compound & method & conventional cell volume [Å³] \\
\hline
BN (cubic (fcc), F-43m, 8 atoms per cell) & experiment & 47.24 \\
CsCl (β (B1, rock-salt), Fm-3m, Z = 4, high-temperature phase, above 730 K) & experiment & 359.4 \\
MgBHO3 (P21/c, Z = 8, diffraction) & experiment & 408.6 \\
CoC4N6 (Pnnm, Z = 2, 123 K, diffraction) & experiment & 311.6 \\
ThIr2 (MgCu2 type, Fd-3m, 24 atoms per cell) & experiment & 449.8 \\
MgH2O2 (P-3m1, Z = 1, diffraction) & experiment & 40.99 \\
K3DySi2O7 (P63/mcm, 78 atoms per cell, diffraction) & experiment & 1211 \\
NdMg5Ni (Cmcm, 28 atoms per cell, 293 K, diffraction) & experiment & 616.5 \\
LiTiS2 (filled CdI2 type, P-3m1, 4 atoms per cell) & experiment & 63.15 \\
CaWO4 (scheelite, I41/a, 24 atoms per cell, powder, XRD) & experiment & 311.6 \\
CuNiIn (alloy, P63/mmc, Z = 2) & experiment & 80.47 \\
DyOI (PbFCl type, P4/nmm, 6 atoms per cell) & experiment & 142.3 \\
CuTi3 (tetragonal, P4/mmm, 4 atoms per cell) & experiment & 62.14 \\
Ag2CrO4 (Pnma, Z = 4, powder X-ray diffraction) & experiment & 390.9 \\
SiPd (Pnma, Z = 4, diffraction) & experiment & 117.2 \\
EuB6 (cubic, CsCl type, Pm-3m, 7 atoms per cell) & experiment & 72.93 \\